First-principles data

SevenNet-l3i5 (machine-learned potential) run on Rh3WTi2 (P4/mmm) (remark: without LO-TO splitting) finished: highest-frequency Γ mode without LO–TO splitting = 252 1/cm
GGA-PBEsol run on In4Cu2SbPTe4 (C222) (remark: without LO-TO splitting) finished: highest-frequency Γ mode without LO–TO splitting = 294 1/cm
r²SCAN run on BiPd (P6_3/mmc) (remark: without LO-TO splitting) finished: highest-frequency Γ mode without LO–TO splitting = 170 1/cm
r²SCAN run on Cd4Sr2Ba2Si3Ge (I4mm) (remark: without LO-TO splitting) finished: highest-frequency Γ mode without LO–TO splitting = 234 1/cm
rVV10 run on ZnWSe4 (C2/c), at 3 GPa (remark: without LO-TO splitting) finished: highest-frequency Γ mode without LO–TO splitting = 258 1/cm
SevenNet-l3i5 (machine-learned potential) run on stannite SnCdAg2Se4 (remark: without LO-TO splitting) finished: highest-frequency Γ mode without LO–TO splitting = 208 1/cm
r²SCAN run on CdMgSSe (P3m1), -1% biaxial strain in the (0001) plane (remark: without LO-TO splitting) finished: highest-frequency Γ mode without LO–TO splitting = 317 1/cm
MACE-MPA-0 (machine-learned potential) run on double perovskite BiErBa2O6 (remark: without LO-TO splitting) finished: highest-frequency Γ mode without LO–TO splitting = 695 1/cm
r²SCAN run on Cu3N (P6_322) (remark: without LO-TO splitting) finished: highest-frequency Γ mode without LO–TO splitting = 514 1/cm [expt.: Cu3N (cubic anti-ReO3, Pm-3m): highest zone-centre phonon 629.1 cm⁻¹ (film, FTIR reflectivity and transmissivity)]
vdW-DF3-opt1 run on TaIr (P4/mmm) (remark: without LO-TO splitting) finished: highest-frequency Γ mode without LO–TO splitting = 177 1/cm
rVV10 run on PbAs2Te4 (R-3m) (remark: without LO-TO splitting) finished: highest-frequency Γ mode without LO–TO splitting = 173 1/cm
GGA-PBEsol run on Ga4HgZnAg2Y2 (C222) (remark: without LO-TO splitting) finished: highest-frequency Γ mode without LO–TO splitting = 272 1/cm
GGA-PBEsol run on Ga2AlHf (P4/mmm) (remark: without LO-TO splitting) finished: highest-frequency Γ mode without LO–TO splitting = 281 1/cm
GGA-PBEsol run on Sr2BaSb2 (P-3m1) (remark: without LO-TO splitting) finished: highest-frequency Γ mode without LO–TO splitting = 127 1/cm
r²SCAN run on Al2CuAgTe4 (I-42m) (remark: without LO-TO splitting) finished: highest-frequency Γ mode without LO–TO splitting = 339 1/cm
vdW-DF-cx run on 1T-NbSe2 (remark: without LO-TO splitting) finished: highest-frequency Γ mode without LO–TO splitting = 304 1/cm
GFN1-xTB (tight binding) run on Ga5P4Sb (Cm) (remark: without LO-TO splitting) finished: highest-frequency Γ mode without LO–TO splitting = 334 1/cm
r²SCAN run on Cd2SSe (I-42d) (remark: without LO-TO splitting) finished: highest-frequency Γ mode without LO–TO splitting = 275 1/cm
GGA-PBEsol run on Sn2CdBeP4 (I-4) (remark: without LO-TO splitting) finished: highest-frequency Γ mode without LO–TO splitting = 541 1/cm
HSE run on CaAg2Ge (Fm-3m) (remark: without LO-TO splitting) finished: highest-frequency Γ mode without LO–TO splitting = 205 1/cm
r²SCAN run on Pd2Co (Immm) (remark: without LO-TO splitting) finished: highest-frequency Γ mode without LO–TO splitting = 219 1/cm
r²SCAN run on AlSc2F9 (P-3m1) (remark: without LO-TO splitting) finished: highest-frequency Γ mode without LO–TO splitting = 698 1/cm
MACE-MPA-0+D3(BJ) (machine-learned potential) run on Bi2Sr3Se6 (R-3m), -1.5% uniaxial strain along [1-100], other dimensions held (remark: without LO-TO splitting) finished: highest-frequency Γ mode without LO–TO splitting = 199 1/cm
r²SCAN run on AgLa2LiO2Se2 (P-4m2) (remark: without LO-TO splitting) finished: highest-frequency Γ mode without LO–TO splitting = 451 1/cm
r²SCAN run on CuAg2Pt3 (P-3m1), +2% uniaxial strain along [11-20] (remark: without LO-TO splitting) finished: highest-frequency Γ mode without LO–TO splitting = 237 1/cm
GGA-PBEsol run on Zn4VTi (P4/mmm) (remark: without LO-TO splitting) finished: highest-frequency Γ mode without LO–TO splitting = 270 1/cm
HSE run on FeKO3 (R3) (remark: without LO-TO splitting) finished: highest-frequency Γ mode without LO–TO splitting = 672 1/cm
r²SCAN run on ABW-type AlRbSiO4 (remark: without LO-TO splitting) finished: highest-frequency Γ mode without LO–TO splitting = 1131 1/cm
SevenNet-0 (machine-learned potential) run on ScBaB2O6 (R-3) (remark: without LO-TO splitting) finished: highest-frequency Γ mode without LO–TO splitting = 1070 1/cm
GGA-PBEsol run on NiCaGeSi2 (I4mm) (remark: without LO-TO splitting) finished: highest-frequency Γ mode without LO–TO splitting = 363 1/cm
PET-OMAD-S (machine-learned potential) run on Ag3RhSc4 (P4/mmm) (remark: without LO-TO splitting) finished: highest-frequency Γ mode without LO–TO splitting = 253 1/cm
SevenNet-0 (machine-learned potential) run on Zr2Ta (P6/mmm) (remark: without LO-TO splitting) finished: highest-frequency Γ mode without LO–TO splitting = 155 1/cm